First-principles data

When MnSe2 [P63/mmc] is calculated with rVV10 (remark: not the ground state; doubtful: it relaxed to a cell whose proportions differ from the given one's by over 8%), the volume is 20 Å³ per atom. In the lab, MnSe2 (Pa-3) shows a volume of 22.02 Å³/atom (diffraction).
We ran r2SCAN+rVV10 on AlSb(110) on Zn3Mo2O9(001) and found that its work of separation is 1.02 J/m², its shortest distance across is 1.77 Å and its interface dipole is 0.557 eV.
We ran r²SCAN on PbPu2O6 [C2/m, #12] and found that its magnetic moment is 0.0 μB per atom.
When vysotskite (palladium(II) sulfide) (T = 300 K) is calculated with r²SCAN, the lattice thermal conductivity is 22 W/(m K), the isotopically pure lattice thermal conductivity is 24 W/(m K), the lattice thermal conductivity in 100 nm grains is 9.1 W/(m K), the lattice thermal diffusivity is 10 mm²/s, the isochoric heat capacity is 2.11 MJ/(m³ K) and the heat capacity weighted anharmonic linewidth percent of frequency is 0.34.